Compound; Space group; Case; Method; Remark; Result; expt.
Rb₅SbO₄F₂; Amm2; -; r²SCAN shifted to the HSE06 gap; -; "n_∞ 1.56; high-frequency dielectric constant ε_∞ 2.44; refractive index n (λ = 589 nm) 1.58; birefringence in the long-wavelength limit 0.001; birefringence (λ = 589 nm) 0.001; Abbe's number 41"; -
Fe7Se8; P3121; -; r²SCAN shifted to the HSE06 gap; -; "RI at 589 nm (polarization ⊥ c) 4.05; index of refraction along c at a wavelength of 589 nm 4.23"; -
ScZrC; C2/m; -; DFT (r2SCAN); -; "mean Bader charge on scandium atoms 1.47 e; mean Bader charge on zirconium atoms 0.83 e; mean Bader charge on carbon atoms -2.31 e"; -
SrYO(BO₃); Pnma; -; DFT (r2SCAN); -; "E_above_hull 0.0 meV per atom; cohesive energy 6.70 eV per atom; mass per unit volume 4.36 g/cm3"; -
MgHfZr; P2/m; periodic 1/1 multilayer; PET-MAD-S 1.6 (machine-learned potential); -; E_f 0.06 eV per atom; -
MgBeHg₄Se₆; P3m1; -; SevenNet-0 (machine-learned potential); without LO-TO splitting; maximum zone-center phonon frequency (no LO-TO splitting) 468 cm-1; -
TiNiAl; Amm2; -; DFT (r2SCAN); -; "Drude plasma frequency 2.37 eV; RMS Fermi velocity 2.13 ×10⁵ m/s; ρλ 20.2 ×10⁻¹⁶ Ω m²; lowest free-carrier plasma energy 2.25 eV; highest plasma frequency ω_p in any direction 2.47 eV; electrical resistivity times electron mean free path (ρ·λ) for transport along the best axis 18.4 ×10⁻¹⁶ Ω m²"; -
Ca₂Cu₃AgP₄; P4̄m2; -; DFT (r2SCAN); -; "G-modulus 33.5 GPa; Young's modulus 89.9 GPa; Poisson's ratio ν 0.34; mass per unit volume 5.03 g/cm3; bulk modulus (K) 95.3 GPa; universal anisotropic index 0.34"; -
NaLaGa4S8; Fddd; F on S's site, site 32h at 0.0 0.34 0.5; r²SCAN with HSE06 band edges; -; "unpaired electron number in the q = +1 state 0.00; unpaired electron number in the q = 0 state 1; unpaired electron number in the q = -1 state 0.00"; -
BiCu5S4; Pmmn; -; r²SCAN shifted to the HSE06 gap; -; "calculated excess of the optical onset over the energy gap 0.17 eV; direct optical absorption onset E_onset at 10 μm⁻¹ 1.00 eV; direct-transition absorption coefficient α(589 nm) 32 per μm; limiting efficiency of a 0.5-micrometre-thick solar cell based on the direct absorption spectrum 15.6 %"; -
Tl3La2NdTe6; C2/m; -; r²SCAN+rVV10; -; "average Bader volume per Tl atom 32.7 Å^3; average Bader volume per La atom 23.8 Å^3; average Bader volume per Nd atom 21.8 Å^3; average Bader volume per Te atom 45.8 Å^3"; -
Ag₂CdSiO₄; I4̄; -; DFT (r2SCAN); -; mean ε_∞ 4.49; -
C16F8I2; P21/c; -; rVV10; -; V/N 14.8 Å^3/atom; volume 15.33 Å³/atom (123 K, diffraction)
YScO3; Pnma; -; r²SCAN, Reuss's bound at 300 K; -; bulk modulus (Reuss bound) at 300 K calculated with r²SCAN 168.5 GPa; -
ZnY₂ScC; P4/mmm; -; DFT (PBEsol); -; lowest ω_opt(Γ) (< 0 if imaginary) 80.16 cm-1; -
HfTaO₃N; P2₁; -; DFT (r2SCAN); -; "effective mass of holes in the b direction 1.2 m_e; valence-band hole effective mass at an angle of 6° to the reciprocal axis c* 2.5 m_e; m* of holes at 6° from the a-axis 3.0 m_e"; -